Computed values

In the lab, unstrained SrCl2 (Fm-3m) shows a band gap of 7.5 eV (Cl K and L2). When fluorite-type SrCl₂ (-1.2% biaxial strain parallel to (111)) is calculated with HSE06, the calculated Eg^dir is 6.815 eV.
We ran HSE06 on In5GaAlN7 [R3m] (-0.5% uniaxial strain along [0001]) and found that its calculated Eg^dir is 1.710 eV.
When Hg₃Be₂Se₄Te [Imm2, No. 44] is calculated with HSE06, the calculated Eg^dir is 0.638 eV.
We ran r2SCAN+D3(BJ) on Na₂HfO₃ [C2/c, No. 15] and found that its calculated Eg^dir is 4.183 eV.
When Al5BN6 [P31m] (+2% uniaxial strain along [0001]) is calculated with DD-RSH-CAM, the calculated Eg^dir is 6.684 eV.
When Ag2Ga2SeSTe2 [C2] (+1% biaxial strain in the (001) plane, other dimensions held) is calculated with HSE06, the calculated Eg^dir is 1.363 eV, the energy relative to the unstrained structure is 1.825 meV/atom and the half-trace of the in-plane stress tensor (compression negative) is 1.060 GPa.
We ran mBJ on Sc₂AlN₃ [I4/mmm, No. 139] and found that its calculated Eg^dir is 1.365 eV.
We ran HSE06 on Mg₂AuGaSe₄ [I4̄2m, No. 121] and found that its calculated Eg^dir is 1.908 eV.
We ran r2SCAN on NaAlSe2 [C2] (-2.4% uniaxial strain along [010]) and found that its calculated Eg^dir is 3.378 eV.
When Au₂SiSe₃ [Cc, No. 9] is calculated with HSE06, the calculated Eg^dir is 1.957 eV and the reciprocal of the direction-averaged inverse hole effective mass is 0.580 mₑ.
When RbAgC₂ [P4/mmm, No. 123] is calculated with HSE06, the calculated Eg^dir is 3.792 eV.
When ordered Ga₀.₂Al₀.₈N [I4/m, No. 87] is calculated with PBEsol, the calculated Eg^dir is 3.713 eV.
We ran PBEsol on Sr6MoW3O18 [R3] and found that its calculated Eg^dir is 3.143 eV.
We ran r2SCANh on Na₃SbS₂Se₂ [Fmm2, No. 42] and found that its calculated Eg^dir is 2.566 eV.
When Ca2Pb3O8 [C2/m] (at 10 GPa) is calculated with HISS, the calculated Eg^dir is 3.637 eV.
In experiments on AgGa0.5In0.5Te2 (alloy, I-42d), the band gap is 1.12 eV (film, 295 K, optical absorption edge). We ran HSE06 on Ag2InGaTe4 [I-4] (at 8 GPa) and found that its calculated Eg^dir is 1.541 eV.
We ran HISS on HgZn2S3 [P21] and found that its calculated Eg^dir is 2.295 eV.
We ran r2SCAN on AlBN₂ [R3m, No. 160] (uniaxially strained by -0.8% along [0001]) and found that its calculated Eg^dir is 4.646 eV.
We ran HISS on YInPt₂O₇ [Imma, No. 74] and found that its calculated Eg^dir is 4.662 eV.
As measured, TiIrSb (F-43m) has a smallest direct gap of 2.4 eV (powder, diffuse reflectance). We ran HSE06 on half-Heusler TiIrSb and found that its calculated Eg^dir is 2.564 eV.
We ran HSE06 on V4Co5Bi5 [I-4] (on the lattice of V4Co5Sb5) and found that its calculated Eg^dir is 1.657 eV.
When Li₂CuBiS₄ [Pc, No. 7] is calculated with HSE06, the calculated Eg^dir is 0.911 eV.
We ran PBEsol on Ga4C3 [R-3m] and found that its calculated Eg^dir is 1.199 eV.
When Zr4Se2TeS5 [Cm] is calculated with SCAN+rVV10, the calculated Eg^dir is 0.585 eV.